At the r²SCAN level, the (100) surface of Dy2RuB6 (space group Pbam) (ending in Dy (out of DyB) over B and DyB) shows a work function Φ of 3.11 eV.

At the r²SCAN shifted to the HSE06 gap level, triclinic MoSb2O6 (space group No. 2) shows a RI (long-wavelength limit) of 2.36, an electronic dielectric constant of 5.57, an optical constant n at 589 nm of 2.51, an optical anisotropy Δn in the long-wavelength limit of 0.210, a birefringence (λ = 589 nm) of 0.291 and an E_onset (direct absorption, α = 1/μm) of 2.83 eV.

According to r²SCAN, VNiPt (space group Pmmn) has a nearest-neighbour bond length d(V–Ni) of 2.38 Å and a nearest-neighbour bond length d(Ni–Pt) of 2.61 Å.

According to r²SCAN+rVV10 with HSE06 band edges, monoclinic Ba2ZnO3(001) on tetragonal PbTiO3(100) has a ΔEv (film relative to the substrate) of -0.86 eV and a ΔEc (film relative to the substrate) of 0.75 eV.

At the PET-OMat-S (machine-learned potential) level, rhombohedral ZnSiN2 (space group No. 166) shows a cell volume per atom of 8.8 Å^3/atom.

At the r²SCAN+rVV10 level, monoclinic ordered Na0.75Li0.25BiO3 (space group No. 11) shows a cell volume per atom of 13.6 Å^3/atom.

According to r²SCAN+rVV10 shifted to the HSE06 gap, needle-like HfSrSe3 has a calculated blueshift of the absorption onset from the bandgap of 0.07 eV, an E_onset (direct absorption, α = 10/μm) of 2.16 eV, a direct optical absorption coefficient α at λ = 589 nm of 7.2 per μm and a limiting efficiency of a 0.5-micrometre-thick solar cell based on the direct absorption spectrum of 25.3 %.

According to GGA-PBEsol, monoclinic ordered In0.75Ga0.25P0.75As0.25 (space group No. 6) (at p = 4 GPa) has a lowest Γ-point phonon frequency excluding acoustic modes (imaginary reported as negative) of 46.80 1/cm.

At the r²SCAN level, orthorhombic LaNi2Al3 intermetallic (space group No. 63) shows a cell volume per atom of 16.8 Å^3/atom. Measurements on it find a volume of 17.06 Å³/atom (diffraction).

At the HSE level, monoclinic N2H5BF4 (space group No. 15) shows a calculated smallest direct gap of 8.33 eV and a calculated E_gap with SO coupling of 8.29 eV.

At the r²SCAN level, a substitutionally disordered alloy of Zr0.938Mn0.062O2 (space group No. 14) shows an E_f of -3.61 eV atom⁻¹.

At the r²SCAN with HSE06 band edges level, interstitial silver in monoclinic silver manganese oxide (AgMnO4) (space group No. 14) shows an ε(1+/0) − Ev of 1.26 eV and an Ec − ε(1+/0) of 0.18 eV.

At the HSE level, orthorhombic MnS2O4As2F12 (space group No. 43) shows a calculated E_gap of 4.29 eV.

According to r²SCAN, LaScPd2Zn2 (space group P-3m1) has an interband contribution to ε2 at 3 eV of 12 and an interband contribution to ε2 at 5 eV of 5.1.

At the r²SCAN level, Ba2Ca3Pd2 (space group C2/m) shows an absolute value of the nuclear quadrupole coupling constant of palladium of 73.4 MHz and a position of the highest-frequency peak in the palladium NQR spectrum of 19.8 MHz.

According to r²SCAN, tetragonal Ta2Pd9Zn intermetallic (space group No. 123) has an absolute value of the nuclear quadrupole coupling constant of zinc of 2.08 MHz and a position of the highest-frequency peak in the zinc NQR spectrum of 0.624 MHz.